Simulation summary

| Formula | Space group | System | Functional | Remark | Result | lab value |
|---|---|---|---|---|---|---|
| Co$_2$Si(P$_2$O$_7$)$_2$ | C2/c | - | r2SCAN+U | - | vibrational contribution to the entropy at 50 K 19 J/(mol K); vibrational contribution to the entropy at 100 K 78 J/(mol K); vibrational contribution to the entropy at 200 K 210 J/(mol K); vibrational contribution to the entropy at 298 K 326 J/(mol K); vibrational contribution to the entropy at 600 K 596 J/(mol K); vibrational contribution to the entropy at 1000 K 836 J/(mol K) | - |
| Mo$_2$N | Pmmn | - | PBEsol+DMFT | - | γ$_{el}$ 2.907 mJ/(mol K²) | - |
| L1₁-ordered PtCu | - | - | PBEsol + spin-orbit coupling | - | electron-phonon coupling strength 0.15; partial λ of the lowest three phonon branches relative to λ$_{tot}$ 64 %; SC transition temperature (Tc) 0.00 K; T$_c$^aniso 0.00 K; renormalized Sommerfeld coefficient γ$_0$(1 + λ$_{ep}$) 2.2 mJ/(K² mol of formula units); electronic density of states N(E$_F$) for both spin directions 0.40 per eV per atom | PtCu (Fm-3m): Sommerfeld coefficient = 1.65 mJ/(mol K²) (disordered) |
| SrNi$_2$P$_2$ | P4/nmm | - | r2SCAN | - | distance to the convex hull 63 meV atom⁻¹; energy of cohesion 4.38 eV atom⁻¹; total DOS at the Fermi energy 0.65 per eV per atom; bare linear specific-heat coefficient γ$_b$ 7.70 mJ/(mol K²); ρ$_{calc}$ 5.73 g/cm3 | - |
| Sr$_3$LaV$_4$O$_{12}$ | I4/m | - | r2SCAN+U | - | distance to the convex hull 0.0 meV atom⁻¹; total DOS at the Fermi energy 0.08 per eV per atom; bare linear specific-heat coefficient γ$_b$ 3.6 mJ/(mol K²); ρ$_{calc}$ 5.72 g/cm3 | - |
| NiPdF$_6$ | R$\bar{3}$ | - | r2SCAN+U | - | vibrational contribution to the entropy at 50 K 9.6 J/(mol K); vibrational contribution to the entropy at 100 K 41.6 J/(mol K); vibrational contribution to the entropy at 200 K 111.2 J/(mol K); vibrational contribution to the entropy at 298 K 170.4 J/(mol K); vibrational contribution to the entropy at 600 K 294.4 J/(mol K); vibrational contribution to the entropy at 1000 K 392.0 J/(mol K) | - |
| Co$_2$CuSi$_2$ | P4/mbm | - | r2SCAN | - | distance to the convex hull 91 meV atom⁻¹; energy of cohesion 4.83 eV atom⁻¹; total DOS at the Fermi energy 0.24 per eV per atom; bare linear specific-heat coefficient γ$_b$ 2.80 mJ/(mol K²); ρ$_{calc}$ 7.15 g/cm3 | - |
| Sr8RhAgAu2 | P2/m | - | r2SCAN | - | distance to the convex hull 24 meV atom⁻¹; energy of cohesion 2.84 eV atom⁻¹; total DOS at the Fermi energy 0.59 per eV per atom; bare linear specific-heat coefficient γ$_b$ 16.8 mJ/(mol K²); ρ$_{calc}$ 4.43 g/cm3; heat of formation with spin-orbit effects included -0.381 eV atom⁻¹ | - |
| ScV$_6$Sn$_4$ | R$\bar{3}$m | - | r2SCAN | - | distance to the convex hull 31 meV atom⁻¹; energy of cohesion 4.33 eV atom⁻¹; total DOS at the Fermi energy 0.45 per eV per atom; bare linear specific-heat coefficient γ$_b$ 11.6 mJ/(mol K²); ρ$_{calc}$ 7.13 g/cm3; heat of formation with spin-orbit effects included -0.235 eV atom⁻¹ | - |
| Fe | Fm-3m | at 5 GPa | r2SCAN | doubtful | average linear CTE at 300 K 8.471 ×10⁻⁶ K⁻¹; Grüneisen parameter at 300 K 2.131; constant-pressure heat capacity at 300 K 24.12 J/(mol K); standard entropy at 298.15 K 25.95 J/(mol K) | Fe (Fe I, Im-3m) at ambient pressure: Grüneisen parameter = 1.68; Fe (Im-3m) at ambient pressure: heat capacity = 25.1 J/(mol K) (298.15 K, evaluated compilation); Fe (bcc, Im-3m) at ambient pressure: standard entropy = 6.491 cal/(mol K); Fe (α, bcc, Im-3m) at ambient pressure: linear thermal expansion coefficient = 12.3 10⁻⁶/K (273 to 373 K) |
| Sn$_3$Sb$_2$As | I4/mmm | - | r2SCAN+rVV10 | - | distance to the convex hull 29 meV atom⁻¹; energy of cohesion 3.19 eV atom⁻¹; total DOS at the Fermi energy 0.36 per eV per atom; bare linear specific-heat coefficient γ$_b$ 5.04 mJ/(mol K²); ρ$_{calc}$ 6.95 g/cm3; heat of formation with spin-orbit effects included -0.009 eV atom⁻¹ | - |
| NbMoAgAl$_5$ | Pmm2 | - | PBEsol+DMFT | - | γ$_{el}$ 6.720 mJ/(mol K²) | - |
| MoCr$_4$Al | F$\bar{4}$3m | - | PBEsol+DMFT | - | γ$_{el}$ 10.764 mJ/(mol K²) | - |
| YIr2Al2 | I4/mmm | - | r2SCAN | - | distance to the convex hull 72 meV atom⁻¹; energy of cohesion 6.06 eV atom⁻¹; total DOS at the Fermi energy 0.47 per eV per atom; bare linear specific-heat coefficient γ$_b$ 5.55 mJ/(mol K²); ρ$_{calc}$ 9.82 g/cm3; heat of formation with spin-orbit effects included -0.938 eV atom⁻¹ | - |
| TaZr$_3$Co$_4$ | Pmmm | - | PBEsol+DMFT | - | γ$_{el}$ 32.680 mJ/(mol K²) | - |
| PbReO$_4$F | P$\bar{1}$ | - | a learned potential, harmonic, at constant volume, on a structure that the potential relaxed and DFT didn't | - | lattice specific heat C$_v$ at 298 K (harmonic phonons, ML potential) 137.2 J/(mol K) | - |